rVV10 gives Ge1 Pd1 Ru1 (space group F-43m) a formation energy of -0.06 eV per atom.
r2SCAN+rVV10 predicts that Be2 F6 K1 Li1 (space group P3) has a formation energy of -3.35 eV per atom.
LDA gives niobium(IV) carbide (space group Pm-3m) (fixed NbO cell) a computed band gap of 0.00 eV. Measurements on unstrained NbC (Fm-3m) find a band gap of 0 eV (a metal, no gap).
r2SCAN gives hcp ruthenium metal (space group P63/mmc) (at p = 6 GPa) a density of states within about 0.2 eV of the Fermi level of 0.733 states/eV per atom and a mean Fermi velocity of 7.311 10⁵ m/s.
r2SCAN+U predicts that Ge2VO6 (space group Pmn21) has a largest atomic moment of 0.75 μB, a magnetisation of 0.00 T and a lead of parallel spins over the best other order of -10 meV per magnetic atom.
r2SCAN predicts that ordered Sn0.125Si0.875 (space group I-42m) (fixed GeSi7 cell) has a computed band gap of 0.52 eV.
r2SCAN predicts that wurtzite beryllium sulphide has a computed band gap of 4.11 eV. Experiment gives BeS (F-43m) a band gap of 5.5 eV.
r2SCAN gives Mn6Fe3Se10 (space group P2) a formation energy of -0.68 eV per atom.